First-principles data

| Crystal | Space group | System | Functional | Remark | Result | experimental value |
|---|---|---|---|---|---|---|
| GdMn2Ge2 | I4/mmm | - | r2SCAN meta-GGA | - | absorption of a small sphere in water (400 to 700 nm) 12 μm²/μm³; absorption of a small sphere in water (700 to 1350 nm) 5.3 μm²/μm³ | - |
| Mg3Ir2Al | Fd-3m | - | r2SCAN meta-GGA | - | field gradient Vzz (Mg) -2.88 ×10²¹ V/m²; field gradient's asymmetry (Mg) 0.32; quadrupole coupling size (Mg) 13.9 MHz; highest NQR line (Mg) 4.08 MHz; field gradient Vzz (Al) -1.76 ×10²¹ V/m²; field gradient's asymmetry (Al) 0.00 | - |
| Ba2Mg6PdZn | Fm-3m | - | r2SCAN meta-GGA | - | net moment 0.2 μB per atom | - |
| HfIr5Ga2 | I4/mmm | - | r2SCAN meta-GGA | - | density 18.20 g/cm³; cohesive energy 6.59 eV/atom; states at Fermi level 0.352 per eV per atom | - |
| Ga2BSb3 | Imm2 | - | HSE06 hybrid DFT | - | computed band gap 0.6 eV | - |
| SrTa2O6 | P4/mmm | at 300 K | r2SCAN meta-GGA | - | lattice thermal conductivity (a) 9.3 W/(m K); lattice thermal conductivity (b) 9.3 W/(m K); lattice thermal conductivity (c) 6.4 W/(m K) | - |
| Ag2NiF4 | Pbam | at 300 K | r2SCAN+U | - | lattice thermal conductivity 1.4 W/(m K); isotopically pure lattice thermal conductivity 1.4 W/(m K); lattice thermal conductivity in 100 nm grains 1.3 W/(m K); lattice thermal diffusivity 0.48 mm²/s; isochoric heat capacity 2.89 MJ/(m³ K); heat capacity weighted anharmonic linewidth percent of frequency 7.8 | - |
| TlIn2TiBr6 | P-1 | - | r2SCAN+U+rVV10 shifted to the HSE06 gap | - | refractive index at 589 nm (at 22° from b) 2.27; refractive index at 589 nm (at 23° from c) 2.32; refractive index at 589 nm (at 36° from a) 2.36 | - |
| CuMg2Nb2O8 | C2/c | - | r2SCAN meta-GGA | - | electron density of states mass 2.2 m_e; effective density of conduction states at 300 K 8.4e+19 per cm³; distance to the next conduction band of its spin 0.09 eV; distance to the conduction bottom of the other spin 2.20 eV; hole mass 13 m_e; hole density of states mass 7.4 m_e | - |
| ordered Ta0.5Nb1.5Ru | Amm2 | - | DFT (PBEsol) | - | transverse speed of sound in a polycrystal 2.447 km/s; elastic Debye temperature 324.7 K | - |
| Sc2SSeH2 | P-3m1 | - | r2SCAN meta-GGA | - | density 4.222 g/cm³; mean distance to the nearest neighbour 2.276 Å; lattice constant a 3.545 Å; lattice constant c 7.334 Å; mean distance from the Sc site to its 3 nearest neighbours 2.047 Å | - |
| Y2Ge2O7 | P21/m | - | HSE06 hybrid DFT | - | computed band gap 5.6 eV | - |
| TiFeCuGa | F-43m | - | r2SCAN meta-GGA | - | bulk modulus 148 GPa | - |
| pseudowollastonite-type SrGeO3 | C2/c | electron transport | HSE06 with spin–orbit coupling | - | highest power factor over relaxation time (300 K) 2.8 ×10¹⁰ W/(m K² s); highest power factor over relaxation time (600 K) 7.6 ×10¹⁰ W/(m K² s); highest power factor over relaxation time (900 K) 14 ×10¹⁰ W/(m K² s) | - |
| Ag2Te17 | C2 | temperature: 600, bands: hse06, carriers: electrons, doping: 19 | AMSET without the carriers' screening of phonons (r2SCAN's bands fitted to HSE06's, with spin-orbit coupling) | - | share of polar phonons in the pure crystal's scattering of electrons at 600 K 57 %; rate at which polar phonons scatter electrons in the pure crystal at 600 K 56.1 per ps; conductivity with 10¹⁹ electrons per cm³ at 600 K by AMSET 73 S/cm; Seebeck coefficient with 10¹⁹ electrons per cm³ at 600 K by AMSET -412 μV/K | - |
| Nb (110)/ZrS2 monolayer contact | - | - | r2SCAN+rVV10 | the sheet didn't stay whole | unrelaxed work of separation 2.90 J/m²; spacing 1.87 Å; work function of the contact 4.65 eV; change of vacuum level on adding the sheet 0.600 eV | - |
| Fm-3m Ag(100) on Cmce LaOS(110), fit 3 | - | - | r2SCAN+rVV10 | - | shortest distance across 2.48 Å; interface dipole 1.25 eV | - |
| CsHS2O7 | P-1 | - | r2SCAN meta-GGA | without LO-TO splitting | top optical phonon 2805 cm⁻¹ | - |
| PdAg4Au4 | I4/mmm | - | r2SCAN meta-GGA | - | absorption of a small sphere in water (400 to 700 nm) 30 μm²/μm³; absorption of a small sphere in water (700 to 1350 nm) 2.5 μm²/μm³ | - |
| La2IrInC | P4/mmm | - | r2SCAN meta-GGA | - | unscreened plasma energy of free electrons 4.66 eV; least unscreened plasma energy over polarisations 4.37 eV; lowest plasmon 7.74 eV; plasmonic quality −ε1/ε2 at 633 nm 0.48; sunlight absorbed by an opaque piece 41 %; daylight through a 10 nm film 35 % | - |
| SrGd2O4 | Fd-3m | - | r2SCAN meta-GGA | - | volume 17 Å³ per atom | SrGd2O4 (Pnma): volume 15.12 Å³/atom (diffraction) |
| Rb2Sr2TeO6 | C2/m | - | r2SCAN meta-GGA | - | electrons per atom (filled shells, O 2p) 5.2; band centre from the valence band top (filled shells, O 2p) -1.50 eV | - |
| Hf5VC2N4 | P3m1 | neutral N vacancy (site 3 of 4), 48-atom cell, from the pure elements | PET-OMat-S (machine-learned potential) | - | defect formation energy 3.5 eV | - |
| SrCaMgSbP | Cmc21 | electron transport | HSE06 with spin–orbit coupling | - | highest power factor over relaxation time (with a coefficient of at least 100 microvolt per K, 600 K) 12 ×10¹⁰ W/(m K² s) | - |